Q: What does r2SCAN+U give for Li4Fe3AlO8 (space group R-3m)?
A: The net moment is 0.00 μB per atom.

Q: What does r2SCAN+rVV10 give for Al2SiS (space group I-42d)?
A: The net moment is 0.00 μB per atom.

Task: estimate the LDA result for β-MnO₂ (space group P4₂/mnm) (biaxially strained by -0.75% in the (001) plane).
Answer: net moment 0.00 μB per atom

Q: What does GGA-PBEsol give for Rh₄NiAg₅ (space group P3m1) (remark: doubtful)?
A: The net moment is 0.13 μB per atom.

In the lab, CrTe2 (P-3m1) shows a saturation moment per atom of 0.5667 μB.
Q: What does r2SCAN+rVV10 give for 1T-CrTe₂ (space group P3̄m1)?
A: The net moment is 0.86 μB per atom.

Q: What does r²SCAN give for TaNb₂Co₉ (space group R3̄m)?
A: The net moment is 0.46 μB per atom.

Task: estimate the GGA-PBEsol result for Mn₂Co₄Pd (space group R3m).
Answer: net moment 0.96 μB per atom

Task: estimate the r²SCAN result for La₂CoAg (space group Amm2).
Answer: net moment 0.00 μB per atom

Q: What does r²SCAN give for CuScW₂O₈ (space group P2/c)?
A: The net moment is 0.00 μB per atom.

Task: estimate the HSE06 result for Bi₂(SO₄)₃ (space group R3̄).
Answer: net moment 0.00 μB per atom

Q: What does r2SCAN+rVV10 give for Cs₂Ce₃S₆ (space group C2/m)?
A: The net moment is 0.18 μB per atom.

Task: estimate the r²SCAN result for a (001)-oriented film of MnGaSn (~12 Å thick, outermost Sn replaced by Ge).
Answer: net moment 1.11 μB per atom

Task: estimate the B3LYP result for Pt₇GaO₁₅F (space group R3).
Answer: net moment 0.00 μB per atom

Task: estimate the r2SCAN+rVV10 result for Mn₃Cr₂Te₈ (space group P3̄m1).
Answer: net moment 1.32 μB per atom

Task: estimate the HSE06 result for Mg₂HgTe₃ (space group Cc).
Answer: net moment 0.00 μB per atom

Task: estimate the r²SCAN result for GdMnNi₂Sb₂ (space group I4̄2d).
Answer: net moment 0.49 μB per atom

Task: estimate the r²SCAN result for CeIrSiH (space group P4/nmm).
Answer: net moment 0.00 μB per atom

Task: estimate the r²SCAN result for LiSr₂CoN₂ (space group P4₂/mnm).
Answer: net moment 0.33 μB per atom

Task: estimate the r²SCAN result for Y4Rh6PtGe6 (space group Im-3m).
Answer: net moment 0.00 μB per atom

Q: What does r2SCAN+rVV10 give for Sr₂MnAs₂ (space group Ibam)?
A: The net moment is 0.00 μB per atom.

Task: estimate the GGA-PBEsol result for MnPd₅ (space group Cmmm).
Answer: net moment 0.81 μB per atom

Task: estimate the r²SCAN result for Ta6W5Fe (space group Immm).
Answer: net moment 0.00 μB per atom

Q: What does r²SCAN give for TiCrAl₆ (space group P4/mmm)?
A: The net moment is 0.41 μB per atom.

Task: estimate the r²SCAN result for Rh₄Cu₃Ge (space group I4/mmm).
Answer: net moment 0.22 μB per atom

Task: estimate the r²SCAN result for TiTa5Fe6 (space group Immm).
Answer: net moment 0.41 μB per atom

Q: What does optB88-vdW give for UAl₃ (space group Pm3̄m) (remark: in its own antiferromagnetic order)?
A: The net moment is 0.00 μB per atom.

Q: What does r2SCAN+rVV10 give for Mo₅P₃ (space group Pnma)?
A: The net moment is 0.00 μB per atom.

Q: What does r2SCAN+rVV10 give for K3LiPu2S6 (space group C2/m)?
A: The net moment is 0.67 μB per atom.

Task: estimate the HSE06+D3 result for Sn12PoS23 (space group R3).
Answer: net moment 0.00 μB per atom

Task: estimate the r²SCAN result for FeScO₃ (space group Pnma).
Answer: net moment 0.00 μB per atom

Q: What does r2SCAN+rVV10 give for Cs₂ReIBr₅ (space group I4mm)?
A: The net moment is 0.00 μB per atom.

Task: estimate the GGA-PBEsol result for Co4N (space group Pm-3m).
Answer: net moment 1.24 μB per atom